First-principles data

Ni5PdSbTe2 in I4mm
functional: r²SCAN
average volume per atom: 16.2 A^3/atom

Ca9Sb4As2O2 in I4/m
functional: r2SCAN+rVV10
average volume per atom: 25.7 A^3/atom

CsCl-type MgPd in Pm-3m
functional: r²SCAN
average volume per atom: 15.7 A^3/atom
observed: volume = 15.78 Å³/atom (diffraction)

K2LiAlF6 in P-3m1
functional: r2SCAN0
average volume per atom: 12.0 A^3/atom
observed: volume = 12.52 Å³/atom (diffraction)

KCrVO6 in P-1
functional: r2SCAN+rVV10
average volume per atom: 13.6 A^3/atom

CuTh5PO9 in P-3m1
functional: r²SCAN
average volume per atom: 15.2 A^3/atom

K2HgPb4 in I-42m
functional: r2SCAN+rVV10
average volume per atom: 38.3 A^3/atom

ArAs2 in P63/mmc
functional: r2SCAN+D4
average volume per atom: 30.4 A^3/atom